Computed values

| Compound | Space group | Case | Theory | Remark | Result | experiment |
|---|---|---|---|---|---|---|
| Bi2Sb2STe5 | - | neutral Bi vacancy (V(Bi)) (next to 2 S and 4 Te) in a sheet, 20-atom supercell | r2SCAN+D3(BJ) | doubtful: the moment doesn't fit the electron count, so bands are partly filled on this k-mesh | calculated widest gap near the Fermi level 0.906 eV; calculated gap between filled and empty levels 0.000 eV | - |
| NaAuPbTe2 | P-1, No. 2 | neutral Na vacancy (V(Na)), 30-atom supercell | HSE06 | - | calculated widest gap near the Fermi level 1.459 eV; calculated gap between filled and empty levels 0.000 eV | - |
| YAlO3 (yttrium orthoaluminate) | Pnma, No. 62 | H incorporated on the O sublattice (H(O)) (5-fold site), doped with 4.17% hydrogen | HSE06 | - | calculated widest gap near the Fermi level 5.142 eV; calculated gap between filled and empty levels 1.522 eV; net spin moment of the cell 1 μB; largest spin moment on one atom 0.108 μB | - |
| chalcopyrite zinc silicon arsenide | I-42d, No. 122 | Ti incorporated on the Si sublattice (Ti(Si)), doped with 25% titanium | PBEsol | - | calculated widest gap near the Fermi level 0.660 eV; calculated gap between filled and empty levels 0.660 eV | undoped ZnSiAs2 (chalcopyrite, I-42d): band gap = 1.7 eV (298 K) |
| 3R-silver aluminate | - | Ru incorporated on the Al sublattice (Ru(Al)), on 1 of 7 sublattice sites | LDA | doubtful | calculated widest gap near the Fermi level 0.404 eV | undoped AgAlO2 (3-layer polytype, R-3m): band gap = 3.2 eV (powder, diffuse reflectance) |
| ScRhTe | F-43m | Ni substituting for Rh, 1 in 8 | r2SCAN+rVV10 | - | calculated widest gap near the Fermi level 0.774 eV; calculated gap between filled and empty levels 0.000 eV | - |
| TeS | P212121, No. 19 | neutral S vacancy (V(S)) (site 1 of 2), 32-atom supercell | MVS | - | calculated widest gap near the Fermi level 1.295 eV; calculated gap between filled and empty levels 1.295 eV | - |
| YVO4 | I41/amd | - | LDA+U | - | calculated widest gap near the Fermi level 3.058 eV; calculated gap between filled and empty levels 3.058 eV | band gap = 3.7 eV (host lattice of activated phosphor) |
| Mg2ScNbO6 | R3, No. 146 | - | DD-r2SCANH | - | calculated widest gap near the Fermi level 6.507 eV; calculated gap between filled and empty levels 6.507 eV | - |
| Cd2ZnS2Te | P3m1 | In substituting for Cd (site 4 of 4), 6.25% In | HSE03 | doubtful | calculated widest gap near the Fermi level 0.653 eV | - |
| Cu4Zn2Si2TeSe7 | P1, No. 1 | two widely spaced dopants | PBEsol | - | calculated widest gap near the Fermi level 0.498 eV; calculated gap between filled and empty levels 0.498 eV | - |
| Na2SO3 | P-3 | neutral Na-on-S antisite, 36-atom cell | HSE06 | - | calculated widest gap near the Fermi level 2.921 eV; calculated gap between filled and empty levels 2.754 eV; net spin moment of the cell 3 μB; largest spin moment on one atom 0.964 μB | - |
| YFe2O4 | P2/m, No. 10 | - | HISS | doubtful: the cells may differ in a second way, such as a distortion that only some of them made, so their differences needn't come from the stated change | calculated widest gap near the Fermi level 1.633 eV; calculated gap between filled and empty levels 1.441 eV; largest spin moment on one atom 3.854 μB | - |
| Rb2AgCuBr4Cl2 | I4/mmm, No. 139 | - | HSE06 | - | calculated widest gap near the Fermi level 2.543 eV | - |
| tetragonal barium molybdate | - | - | HSE06 | - | calculated widest gap near the Fermi level 5.710 eV; calculated gap between filled and empty levels 5.710 eV | band gap = 4.43 eV (Urbach fit of absorption edge) |
| Hg3SSe2 | Cm, No. 8 | Zn incorporated on the Hg sublattice (Zn(Hg)) (next to 1 S and 3 Se), on 1 of 18 sublattice sites | PBE0-1/3 | - | calculated widest gap near the Fermi level 1.300 eV; calculated gap between filled and empty levels 1.300 eV | - |
| Cd2Hg2SSe3 | R3m, No. 160 | neutral Se vacancy (V(Se)) (next to 1 Cd and 3 Hg), 32-atom supercell | PBE0 | - | calculated widest gap near the Fermi level 1.465 eV; calculated gap between filled and empty levels 1.465 eV | - |
| Sr3Bi2 (tristrontium dibismuthide) | R-3, No. 148 | As incorporated on the Bi sublattice (As(Bi)), on 1 of 12 sublattice sites | PBE0+SOC | doubtful: the k-mesh, or the interpolation on it, may be too coarse | calculated widest gap near the Fermi level 0.532 eV; calculated gap between filled and empty levels 0.532 eV | - |
| Ga2S2Te | I41md, No. 109 | - | HISS | - | calculated widest gap near the Fermi level 3.458 eV; calculated gap between filled and empty levels 3.458 eV | - |
| Sr2CaI6 | - | atomically thin sheet | HSE06 | - | calculated widest gap near the Fermi level 5.275 eV; calculated gap between filled and empty levels 5.275 eV | - |
| 2H-BaNiO3 | P63/mmc | Zr substituting for Ni, 1 in 6 | CAM-B3LYP | - | calculated widest gap near the Fermi level 6.207 eV; calculated gap between filled and empty levels 6.207 eV | - |
| MgHg4Zn3S8 | P3m1, No. 156 | neutral Zn-on-Hg antisite defect (Zn(Hg)) (site 2 of 4), 48-atom supercell | HSE06 | - | calculated widest gap near the Fermi level 1.479 eV; calculated gap between filled and empty levels 1.479 eV | - |
| MgGaAlO4 | Cm, No. 8 | Zn incorporated on the Al sublattice (Zn(Al)) (6-fold site), on 1 of 8 sublattice sites | PBEsol | - | calculated widest gap near the Fermi level 3.102 eV; calculated gap between filled and empty levels 0.103 eV | - |
| rutile tin dioxide | P42/mnm, No. 136 | Ca incorporated on the Sn sublattice (Ca(Sn)), on 1 of 8 sublattice sites | PBEsol | - | calculated widest gap near the Fermi level 1.329 eV; calculated gap between filled and empty levels 0.000 eV | SnO2 (P42/mnm): band gap = 3.5 eV (n-type electrode) |
| BaAl2Ti2O8 | P-3 | neutral Ti vacancy, 26-atom cell | HSE06 | doubtful | calculated widest gap near the Fermi level 2.435 eV | - |